Computed values

formula; space group; system; theory; result; experimental value
trigonal TeSe2; No. 164; -; r2SCAN+D4; "theoretical density 5.71 g/cm3; formation energy with respect to competing phases 18 meV per atom"; -
orthorhombic SrPdGe; No. 63; -; a learned potential, which relaxed it where DFT didn't; "MLIP equilibrium volume V0 21.79 A^3/atom; energy of formation from structural optimisation using only a machine-learning force field -0.685 eV/atom; energy above hull after MLIP-only relaxation 91 meV per atom"; -
Sn3GeO8; Immm; -; PBEsol; calculated VBM–CBM gap 0.97 eV; -
orthorhombic BiI2Cl; No. 71; -; r2SCAN+D4; "theoretical density 5.19 g/cm3; formation energy with respect to competing phases 32 meV per atom"; -
monoclinic PtSnO4; No. 10; -; HSE06; calculated Eg^dir 1.54 eV; -
Zn2STe; R3m; +0.75% biaxial strain in the (0001) plane; PBEsol on HSE06 bands+SOC; "electron mobility averaged over all directions at 300 K 464.2 cm²/(V s); directionally averaged electron mobility in the plane of the applied strain at T = 300 K 451.6 cm²/(V s); μe,⊥(300 K) along the strain-plane normal 489.3 cm²/(V s); 300 K hole mobility μp, avg. over crystal directions 175.0 cm²/(V s); μp (∥ strained plane, avg., 300 K) 243.1 cm²/(V s); component of the hole mobility tensor normal to the strained plane at 300 K 38.68 cm²/(V s)"; -
V2O5; I213; -; HSE06; calculated Eg^dir 4.61 eV; V2O5 (Pmmn): smallest direct gap 2.3 eV (powder, diffuse reflectance)
orthorhombic HfNiBe; No. 62; -; PBEsol; "theoretical density 10.53 g/cm3; density of states at the Fermi level 0.62 per eV per atom"; -